Calculated properties

At the DFT-r2SCAN level, VIrSrO$_6$ (C2) shows a conduction-band effective mass of 19.00 m₀. According to r2SCAN+rVV10, AgNaRbAs (P2$_1$/m) has an E$_{hull}$ of 26 meV atom⁻¹, a cohesive energy E$_c$ of 2.48 eV/atom and a ρ of 4.42 g/cm^3. At the r2SCAN+rVV10 level, orthorhombic GeSe (100) with an orthorhombic Ga (100) overlayer (remark: this method failed a lab check: work of separation) shows a work of separation W$_{sep}$ of 0.55 J m⁻². At the DFT-r2SCAN level, Zn$_{12}$Ni$_5$Ba$_2$ (R$\bar{3}$m) shows a Ba 5p electron count per atom (filled states) of 6.0, a normalized first moment of the occupied Ba 5p projected density of states about E$_F$ of -13.61 eV, a Ni 3d electron count per atom (filled states) of 9.1, a normalized first moment of the occupied Ni 3d projected density of states about E$_F$ of -1.69 eV, a Zn 3d electron count per atom (filled states) of 10 and a normalized first moment of the occupied Zn 3d projected density of states about E$_F$ of -7.48 eV. At the r2SCAN+rVV10 level, C$_4$H$_{14}$Na$_2$O$_9$S$_4$ (Pc) shows an E$_{hull}$ of 80 meV atom⁻¹, a cohesive energy E$_c$ of 4.02 eV/atom and a ρ of 1.89 g/cm^3. At the DFT-r2SCAN level, filled β-Mn-type Pd$_2$Mo$_3$N shows a lightness (L*) of 85, a CIE a* of 1, a b* of 1 and a C* value in CIELAB color space of 1. According to DFT-r2SCAN, RuMoV$_2$ (P4/mmm) has a heat of formation of -0.31 eV/atom. According to r2SCAN+D3(BJ), InSbSe$_3$ (Cmc2$_1$) (+3% uniaxial deformation along [100]) (remark: without LO-TO splitting) has a highest Γ-point phonon frequency of 220 1/cm. According to DFT-r2SCAN, OsInCa$_2$O$_6$ (P2$_1$/c) (300 K) has a frequency below which phonons contribute 50% of κ$_L$ in 100 nm grains of 79 1/cm and a frequency below which phonons contribute 90% of κ$_L$ in 100 nm grains of 251 1/cm. According to r2SCAN and r2SCAN+rVV10, orthorhombic Be1 Hg1 Te2 (Pmc21, No. 26) has an ω$_{LO}$,max of 479 1/cm. At the DFT-r2SCAN level, NiFeV$_2$ (P4/mmm) shows an imaginary part of the interband dielectric function at 0.5 eV of 62, an imaginary part of the interband dielectric function at 0.75 eV of 36, an imaginary part of the interband dielectric function at 1 eV of 35, an imaginary part of the interband dielectric function at 1.25 eV of 25, an imaginary part of the interband dielectric function at 1.5 eV of 24 and an imaginary part of the interband dielectric function at 2 eV of 23. According to DFT-r2SCAN, Zn$_4$Pt$_4$Ba$_3$ (I$\bar{4}$3m) has a Ba 5p electron count per atom (filled states) of 6.0, a normalized first moment of the occupied Ba 5p projected density of states about E$_F$ of -13.64 eV, a Pt 5d electron count per atom (filled states) of 9.5, a normalized first moment of the occupied Pt 5d projected density of states about E$_F$ of -2.59 eV, a Zn 3d electron count per atom (filled states) of 10 and a normalized first moment of the occupied Zn 3d projected density of states about E$_F$ of -7.17 eV. According to DFT-r2SCAN, Ga$_{32}$NiAs$_{32}$ (R3m) has a shear modulus of 46 GPa and a Young's modulus E of 114 GPa. At the revTPSS level, a neutral H interstitial in YbPd2Si2 (I4/mmm) (25-atom cell, from the pure elements) (remark: doubtful: it includes the strain energy of another functional's geometry) shows a defect formation enthalpy ΔH$_f$ of 0.39 eV. According to r2SCAN+rVV10, Cs$_3$GeSe$_3$ (C2/c) has an electron DOS mass m$_{de}$ of 1.3 m₀, a CB effective density of states at 300 K of 3.8e+19 per cm³, a splitting between the lowest and second-lowest conduction bands of 0.00 eV, an effective mass (holes) of 1.9 m₀, a density of states effective mass of holes of 2.4 m₀ and an effective density of states for holes at T = 300 K of 9.4e+19 per cm³. In experiments on unstrained PtNb3 (Pm-3n), the volume is 17.13 Å³/atom (diffraction). According to DFT-HSE06, A15 PtNb$_3$ (Pm$\bar{3}$n) (under biaxial strain of -3% in the (110) plane) has a volume per atom of 16.6 Å³ per atom.